Computed values

With r2SCAN meta-GGA, we obtain for K2PbF6 (P-3m1) (remark: without LO-TO splitting) a highest zone-center phonon frequency of 518 cm⁻¹.

Calculations on Ag3Mn2O5 (P-1) with r²SCAN+U yield a density of 7.31 g/cm³.

With r2SCAN meta-GGA, we obtain for trigonal CsCu3Te2 (P-3m1) a density of 4.68 g/cm³, an energy above competing phases of 109 meV/atom and a cohesive energy of 3.15 eV/atom.

Calculations on hexagonal niobium monocarbide (P6_3/mmc) with PET-MAD-S 1.6 (machine-learned potential) yield a volume of 11 Å³ per atom. Experiment gives NbC (Fm-3m) a volume of 11.16 Å³/atom (diffraction).

Calculations on hexagonal Zr6OsBi2 (P-62m) with r2SCAN meta-GGA yield a volume of 23 Å³ per atom.

With PET-OMAD-S (machine-learned potential), we obtain for kotulskite (palladium monotelluride) (P6_3/mmc) (remark: without LO-TO splitting) a highest zone-center phonon frequency of 189 cm⁻¹.

With r2SCAN meta-GGA, we obtain for orthorhombic HCN (Imm2) a formation energy of 0.3 eV per atom.

With r²SCAN+U, we obtain for monoclinic Mn2O4H (P2/m) a formation energy of -1.7 eV per atom.

Calculations on AlB2-type U2Ti with DFT (PBE) yield a density of 15.66 g/cm³, an energy above competing phases of -78 meV/atom, a cohesive energy of 6.02 eV/atom and a states at Fermi level of 1.70 per eV per atom. Experimentally, U2Ti (P6/mmm) has a density of 15.2 g/cm³.

With r²SCAN+rVV10, we obtain for trigonal Fe2Cl7 (P-31m) a volume of 27 Å³ per atom.

Calculations on antifluorite sodium telluride with GW (G0W0@PBE) yield a calculated band gap of 3.6 eV.

Calculations on tetragonal LaAu2Ge2 (I4/mmm) with r2SCAN meta-GGA yield a density of 10.75 g/cm³, a cohesive energy of 4.35 eV/atom and a states at Fermi level of 0.27 per eV per atom.

Calculations on cubic Cd2YNbO6 (Fm-3m) with r²SCAN0 yield a calculated smallest direct gap of 1.662 eV.

Calculations on orthorhombic CsCd4Sb3 (Cmcm) with r²SCAN+rVV10 yield a shear modulus of 16 GPa and a Young's modulus of 42 GPa.

Calculations on tetragonal HfHg (P4/mmm) with DFT (PBEsol) yield a density of 15.69 g/cm³ and a states at Fermi level of 0.91 per eV per atom.

Calculations on L12 scandium trialuminide with r2SCAN meta-GGA yield a density of 3.07 g/cm³, an energy above competing phases of -81 meV/atom, a cohesive energy of 4.18 eV/atom and a states at Fermi level of 0.31 per eV per atom. Experimentally, it has a density of 3.032 g/cm³ (X-ray density).